Computed values

r²SCAN predicts that CuBaIO6 (space group P312, No. 149) has a formation enthalpy of -1.18 eV/atom.

GGA-PBEsol predicts that In6AuNi2Pd (space group Pm, No. 6) has a formation enthalpy of -0.25 eV/atom.

r²SCAN+D4 predicts that YLu2C (space group P63mc, No. 186) has a formation enthalpy of -0.35 eV/atom.

r²SCAN gives rubidium silver bismuth chloride (Rb2AgBiCl6) (space group Fm-3m, No. 225) a formation enthalpy of -1.52 eV/atom.

r²SCAN predicts that distrontium titanate (Sr2TiO4) (space group P21/c, No. 14) has a formation enthalpy of -3.31 eV/atom. Experiment gives Sr2TiO4 (I4/mmm) a formation enthalpy of -2288 kJ/mol (298 K, Kubaschewski's thermochemical tables).

r²SCAN gives Sc3PdC4 (space group Immm) a formation enthalpy of -0.50 eV/atom.

RPBE predicts that Sn2Ga2S5 (space group Pna21, No. 33) has a formation enthalpy of -0.56 eV/atom.

DFT-LDA gives AuY2 (space group Pnma, No. 62) (remark: doubtful: it includes the strain energy of another functional's geometry) a formation enthalpy of -0.64 eV/atom.